Q: What does r2SCAN give for cubic perovskite SrTcO3?
A: The largest local spin moment inside an integration sphere is 1.46 Bohr magnetons.
In the lab, SrTcO3 (perovskite, Pnma) shows an ordered moment of 1.9 μB (powder, for Tc, earlier experiment).

Q: What does r2SCAN give for Sc4In2CN [P-3m1]?
A: The elastic modulus c11 is 203 GPa, the elastic modulus c12 is 61.2 GPa, the elastic modulus c13 is 39.5 GPa, the elastic modulus c33 is 205 GPa, the elastic modulus c44 is 59.0 GPa and the elastic modulus c14 is -1.6 GPa.